Formula, Space group, Case, Functional, Result, expt.
Al3Zn8Ba3, No. 71, -, r2SCAN, Ba 5p electron count per atom (filled states) 6.0; centre of gravity of the occupied Ba 5p states with respect to the Fermi energy -13.72 eV; Zn 3d electron count per atom (filled states) 10; centre of gravity of the occupied Zn 3d states with respect to the Fermi energy -7.47 eV; Al 3p electron count per atom (filled states) 3.1; centre of gravity of the occupied Al 3p states with respect to the Fermi energy -2.93 eV, -
C12H10N4O2, C2/c, -, HSE06, calculated smallest valence-to-conduction band separation at the same k-point 4.67 eV; calculated electronic band gap E_g with SOC included 4.65 eV, -
Ni3CoHf4Ge4, No. 121, -, PBEsol, formation energy -0.7 eV atom⁻¹, -
SrMg2Bi2, P-3m1, "Mg migration by the interstitial mechanism, charge: 2, path: the easiest that leads in all three directions", r²SCAN+rVV10 on a learned potential's paths, migration energy for three-dimensional diffusion 2.16 eV, -
CrLaOS2(001) surface, No. 62, -, r2SCAN, surface ionization energy 4.8 eV, -
orthorhombic lanthanum indium oxide, -, -, r2SCAN, maximum phonon frequency 611 cm⁻¹; DOS-weighted average phonon frequency ω_av 283 cm⁻¹; Debye temperature Θ_D based on the mean phonon frequency ⟨ω⟩ 544 K; largest gap in the phonon spectrum 19 cm⁻¹; energy of zero-point lattice vibrations 52.7 meV atom⁻¹; specific heat at constant volume at 298 K 0.345 kJ/(kg K), -
Cu2La2Sr, No. 127, -, r2SCAN, average net Bader charge per Sr atom 0.85 e; average net Bader charge per La atom 0.97 e; average net Bader charge per Cu atom -1.40 e, -
B33 TiNi, No. 63, -0.5% biaxial strain in the (001) plane, HSEsol, mean atomic volume 13 Å³ per atom, unstrained TiNi (P21/m): volume 13.69 Å³/atom (diffraction)
Ta2Ir2SnSi, Pm, -, r²SCAN shifted to the HSE06 gap, "calculated offset of the absorption onset above the band gap 0.67 eV; direct-transition absorption onset at α = 10 × 10⁴ cm⁻¹ 2.47 eV; direct absorption coefficient at 589 nm 0.64 per μm; ideal solar cell efficiency η (thickness L = 0.5 μm, direct absorption) 14.1 %", -
In3S4, P-43m, -, r²SCAN+rVV10, formation energy -0.6 eV atom⁻¹, -
NiTmB4, No. 55, -, r2SCAN, Tm 5d electron count per atom (filled states) 2.1; centre of gravity of the occupied Tm 5d states with respect to the Fermi energy -4.58 eV; Ni 3d electron count per atom (filled states) 8.6; centre of gravity of the occupied Ni 3d states with respect to the Fermi energy -2.91 eV; B 2p electron count per atom (filled states) 2.5; centre of gravity of the occupied B 2p states with respect to the Fermi energy -4.80 eV, -
ordered Mg0.5Cd0.25Hg0.25Se, No. 82, -, HSE06, calculated lowest direct band-gap energy E_dir 2.042 eV, -